Calculated properties

indium monobromide (space group I4₁/amd, tetragonal) was studied in HSE06, where its computed E_g^dir equals 1.63 eV and its computed E_g (with SOC) equals 1.33 eV. When InBr (Cmcm) is measured, the smallest direct gap is 2.33 eV (2 K, polarised reflection) and the band gap is 2.13 eV (single crystal, 2 K, wavelength-modulated absorption). potassium trihydrogen selenite (space group Pbcn, orthorhombic) was studied in r2SCANh, where its computed E_g^dir equals 6.09 eV. Experiment gives KH3Se2O6 (Pbcn) an optical gap of 4.9 eV (single crystal, 298 K, approximate value, optical absorption edge). silver tetrathiophosphate (space group Pmn2₁, orthorhombic) was studied in HSE06, where its computed E_g^dir equals 2.21 eV, its computed E_g (with SOC) equals 2.20 eV, its ρ equals 4.56 g/cm^3 and its energy relative to competing phases equals -30 meV per atom. In the lab, Ag3PS4 (Pmn21) shows a band gap of 2.43 eV (powder, diffuse reflectance). MnNbO₆V (space group Cm, monoclinic) was studied in r2SCAN+U, where its computed E_g^dir equals 1.57 eV. Rb2HgBe2Br6 (space group P-1) was studied in HSE06, where its computed E_g^dir equals 5.13 eV, its computed E_g (with SOC) equals 4.85 eV and its computed minimum direct band gap with spin-orbit coupling equals 4.97 eV. In2ThSnTe4 (space group P2/m) was studied in HSE06, where its computed E_g^dir equals 0.62 eV, its computed E_g (with SOC) equals 0.54 eV and its computed minimum direct band gap with spin-orbit coupling equals 0.59 eV. Within HSE06, AFI-type silicon dioxide is found to have a computed E_g^dir of 7.40 eV and a computed E_g (with SOC) of 7.40 eV. In the lab, SiO2 (P42/mnm) shows an optical gap of 8.75 eV (single crystal, 290 K, optical absorption threshold). In the lab, SiO2 (amorphous, fused silica) shows a band gap of 9.0 eV (298 K). Within HSE06, BrCl₂In (space group P-1, triclinic) is found to have a computed E_g^dir of 4.36 eV and a computed E_g (with SOC) of 4.32 eV. Within HSE06, Am(NO₃)(SO₄)·3H₂O (space group P2₁/m, monoclinic) is found to have a computed E_g^dir of 3.51 eV. lanthanum orthoborate (space group R3m, rhombohedral) was studied in HSE06, where its computed E_g^dir equals 6.45 eV and its computed E_g (with SOC) equals 5.72 eV. Within HSE06, cesium scandium double molybdate (space group P-3m1, trigonal) is found to have a computed E_g^dir of 5.21 eV. Within GW (G₀W₀@r2SCAN), chalcopyrite As₂BeGe is found to have a computed E_g^dir of 1.91 eV, a quasiparticle renormalization factor Z at the VBM of 0.78, a quasiparticle weight at the conduction band minimum of 0.79, a computed E_g (with SOC) of 1.43 eV and a computed minimum direct band gap with spin-orbit coupling of 1.80 eV. Cu₂F₅ (space group P-1, triclinic) was studied in HSE06, where its computed E_g^dir equals 0.61 eV. Within HSE06, Li₂O₈P₂V (space group P2₁/c, monoclinic) is found to have a computed E_g^dir of 4.29 eV. F₃Mo₂N (space group Amm2, orthorhombic) was studied in r2SCAN+U, where its computed E_g^dir equals 1.40 eV. Within HSE06, BrI₂Si (space group C2/m, monoclinic) is found to have a computed E_g^dir of 4.09 eV, a computed E_g (with SOC) of 3.72 eV and a computed minimum direct band gap with spin-orbit coupling of 3.84 eV. Within r2SCAN+rVV10, Cs2Zn3SnAs4 (space group C222) is found to have a computed E_g^dir of 0.06 eV and a computed E_g (with SOC) of 0.00 eV.